Crystal; Space group; System; Functional; Volume [A^3/atom]; observed
Sc2Au3In2; R-3m, No. 166; -; MACE-MPA-0 (machine-learned potential); 21.6; -
Li5AsO; Pnma, No. 62; -; r²SCAN; 12.2; -
NbW3; Immm; -; r²SCAN; 16.3; -
Co4Al3Ge; Pmmm, No. 47; -2% strain applied along the [001] axis; PET-OMat-S (machine-learned potential); 11.7; -
La1.5Lu0.5O3; Ia-3; random alloy; r²SCAN; 17.2; -
Cu2HgGeSeTe3; Cm, No. 8; -; MACE-MPA-0 (machine-learned potential); 28.4; -
cinnabar-type mercury(II) selenide; -; -; r²SCAN; 27.8; HgSe (F-43m): volume = 28.15 Å³/atom (diffraction)
ordered SrI0.5Br1.5; P-4m2, No. 115; -; GGA-PBEsol; 34.7; -
CaYB2S6; R-3; at 1.5 GPa; r²SCAN; 22.1; -
Pb8S5Se3; Cm; Cm order with 42% unlike pairs; r²SCAN; 27.7; -
BaNiSn3; I4mm, No. 107; -; r²SCAN; 25.6; -
IrCu; P4mm; -; PET-OMat-S (machine-learned potential); 13.3; -